r²SCAN run on Ni3Pt2B2 (C2/c) finished: volume = 11 Å³ per atom
r²SCAN run on BaBe(PO4)F (Cc) finished: volume = 12 Å³ per atom; vs measured: BaBe(PO4)F (P1): volume 12.49 Å³/atom (diffraction)
r2SCAN+rVV10 run on Fr2H2Se (C2/c) finished: volume = 31 Å³ per atom
r2SCAN+rVV10 run on Al2TiS4 (P3m1) finished: volume = 18 Å³ per atom
r2SCAN+D3(BJ) run on TaHf3S2Te5Se (Pm), +1.5% biaxial strain in the (010) plane finished: volume = 28 Å³ per atom
vdW-DF-C09 run on Ir3Rh5 (P4/mmm) finished: volume = 14 Å³ per atom
HSE run on Ga3AgFe2 (P4/mmm), spins alternating (110) planes finished: volume = 15 Å³ per atom
r²SCAN run on Al3Cr4Hf2C3 (C2/c) finished: volume = 13 Å³ per atom